DFT results

| Compound | Space group | System | Method | Remark | Result | experimental value |
|---|---|---|---|---|---|---|
| In<sub>3</sub>O<sub>2</sub>Ti<sub>9</sub> | C2 | - | r²SCAN | - | Ti 3d electron count per atom (filled states) 2.9; barycentre of the filled part of the Ti 3d band referenced to the Fermi energy -1.40 eV; In 5s electron count per atom (filled states) 1.2; barycentre of the filled part of the In 5s band referenced to the Fermi energy -6.62 eV; In 5p electron count per atom (filled states) 2.7; barycentre of the filled part of the In 5p band referenced to the Fermi energy -2.60 eV | - |
| CoIrO<sub>6</sub>Pt | P-31c | temperature: 300 K | r²SCAN+U | - | cutoff frequency for 50% of the phonon heat transport 81 cm^-1; cutoff frequency for 90% of the phonon heat transport 174 cm^-1 | - |
| Ti2NiRuSb2 | I-42d | - | r²SCAN + SOC | The undoped crystal's own electrons and holes change the coefficient by 10 μV/K or more up to 10¹⁹ per cm³ at 600 K and up to 10²⁰ at 900 K, and the second set's often at heavier doping and lower temperature too. Those values, of which some even have their sign reversed, hang on the gap, and on giving electrons and holes the same relaxation time. HSE06 gives these bands a gap of 0.75 eV | intrinsic conductivity normalised by the relaxation time τ at 300 K 0.00020 ×10¹⁸ per Ω m s; intrinsic conductivity normalised by the relaxation time τ at 600 K 0.061 ×10¹⁸ per Ω m s; intrinsic conductivity normalised by the relaxation time τ at 900 K 0.57 ×10¹⁸ per Ω m s | - |
| GeSeU | I4/mmm | - | GGA-PBEsol | - | near-Fermi-level density of states (DOS, window half-width ≈ 0.2 eV) 1.699 states/eV per atom; spin polarization around the Fermi energy 72.59 %; highest spin moment of any atom 1.759 μ_B | ordered moment = 0.3 μB (UGeTe type, for U) |
| AsCo<sub>4</sub>P<sub>3</sub>Se<sub>4</sub> | Cm | - | HSE | doubtful | computed band gap 0.54 eV | - |
| Ge<sub>2</sub>PtSe<sub>2</sub>Te<sub>2</sub> | C2/m | - | r²SCAN + SOC | The undoped crystal's own electrons and holes change the coefficient by 10 μV/K or more up to 10¹⁸ per cm³ at 300 K, up to 10¹⁹ at 600 K and up to 10²⁰ at 900 K, and the second set's often at heavier doping and lower temperature too. Those values, of which some even have their sign reversed, hang on the gap, and on giving electrons and holes the same relaxation time. r2SCAN usually makes a gap too narrow. HSE06 gives these bands a gap of 0.40 eV | intrinsic S at 300 K -103 uV/K; intrinsic S at 600 K -43 uV/K; intrinsic S at 900 K -25 uV/K | - |
| RhSbTe<sub>4</sub> | P2/m | - | r²SCAN+rVV10 | - | unscreened plasma energy of the conduction electrons 4.13 eV; lowest principal unscreened plasma frequency 3.78 eV; energy of the lowest plasmon mode 17.78 eV; LSPR quality factor −ε′/ε″ (λ = 633 nm) 0.05; solar-weighted absorptance of an optically thick sample 38 %; daylight transmittance of a 10 nm film 14 % | - |
| Pd<sub>5</sub>Pt<sub>5</sub>Ti<sub>2</sub> | C2/m | - | r²SCAN | - | hyperbolic bandwidth 0.00 eV; avg. Im ε<sub>inter</sub> for λ from 800 to 2500 nm 57 | - |
| Cs<sub>2</sub>F<sub>6</sub>TlV | R-3m | - | r²SCAN+U and HSE06 | - | clamped-ion dielectric permittivity ε(∞) 2.56; ε<sub>ion</sub> 8.57; refractive index (RI) 1.60; Δn 0.002; reflectance in the transparent region below the gap 0.053; high-frequency polarizability α<sub>∞</sub> 16.1 Å³ per formula unit | - |
| CoCu<sub>4</sub>Ni (010) | Cm | film thickness 3.7 Å | GGA-PBEsol | doubtful | spin polarization around the Fermi energy -55.21 % | - |
| CoMnO<sub>6</sub>Se | C2/c | - | r²SCAN+U | - | effective density of states for holes at T = 300 K 1.7e+20 cm⁻³; energy separation to the next valence band of the same spin 0.00 eV; energy offset to the valence-band maximum of the other spin channel 0.14 eV | - |
| CsCl-type CoSi | Pm-3m | - | r²SCAN+SOC | - | near-Fermi-level density of states (DOS, window half-width ≈ 0.2 eV) 0.521 states/eV per atom; highest spin moment of any atom 0.941 μ_B; maximum absolute local orbital moment 0.017 μ_B | - |
| As<sub>4</sub>BaMg<sub>5</sub> | P-3m1 | temperature: 300 K | r²SCAN | - | lattice thermal conductivity κ<sub>L</sub> of an individual 100 nm crystallite along the a axis 1.3 W/mK; b-axis κ<sub>ph</sub> within one 100 nm crystallite 1.3 W/mK; lattice thermal conductivity along the c axis within a single 100 nm grain 1.1 W/mK | - |
| Al2PAs | R-3m | +1.6% biaxial strain in the (0001) plane | r²SCAN | - | volume 17.4 Å³/atom | - |
| orthorhombic N<sub>5</sub>Ta<sub>3</sub> | - | - | r²SCAN | - | energy above the convex hull 0.0 meV per atom; cohesive energy (E<sub>coh</sub>) 7.25 eV/atom; ρ<sub>calc</sub> 9.95 g/cm3; energy of formation including the spin-orbit interaction -1.268 eV/atom | density = 9.85 g/cm³, formation enthalpy = -849.8 kJ/mol (powder, high-temperature oxide melt drop solution calorimetry) |
| ZrSiC2 | P3m1 | at 7.5 GPa | DFT-LDA | - | computed minimum direct band gap 0.872 eV | - |
| cubic perovskite BaO<sub>3</sub>Zr | - | neutral point defect V<sub>O</sub>, O-rich limit | HSE | - | ΔE<sub>f</sub> 6.70 eV | - |
| F<sub>7</sub>PbSb | P-1 | point defect In<sub>Pb</sub>, substitution level 1/4 | mBEEF | - | computed largest energy gap near the Fermi level 2.572 eV; computed ε(lowest unoccupied) − ε(highest occupied) 1.127 eV | - |
| MgScSe<sub>4</sub>Y | Imma | - | r²SCAN+rVV10 | - | m<sub>e</sub>* 0.51 m₀ | - |
| Ba2Au4Ga3Si | P-4m2 | - | r²SCAN | - | elastic stiffness C11 110 GPa; elastic stiffness C12 38.3 GPa; elastic stiffness C13 60.5 GPa; elastic stiffness C33 84.6 GPa; elastic stiffness C44 28.4 GPa; elastic stiffness C66 16.4 GPa | - |
| Sr2Au4GaSi3 | P-4m2 | - | r²SCAN | - | Drude plasma frequency 5.45 eV; v<sub>F</sub>,rms 8.02 ×10⁵ m/s; electrical resistivity times electron MFP 13.5 ×10⁻¹⁶ Ω m²; lowest plasma frequency ω<sub>p</sub> 4.83 eV; plasma frequency along the direction where it is highest 5.73 eV; ρλ along the most favorable axis 12.1 ×10⁻¹⁶ Ω m² | - |
| NbF5 | Pnma | - | r²SCAN+rVV10 | - | energy above the convex hull 25 meV per atom; cohesive energy (E<sub>coh</sub>) 5.20 eV/atom; ρ<sub>calc</sub> 3.37 g/cm3 | NbF5 (monoclinic, C2/m): density = 3.54 g/cm³ (single crystal) |
| Hf<sub>2</sub>InO<sub>6</sub>Rb | P4/mmm | - | HSE | - | computed minimum direct band gap 3.239 eV | - |
| spinel N<sub>4</sub>Si<sub>3</sub> | - | - | non-SCC DFTB (tight binding) | - | volume 9.3 Å³/atom | N4Si3 (P63/m): volume = 10.39 Å³/atom (150 K, diffraction) |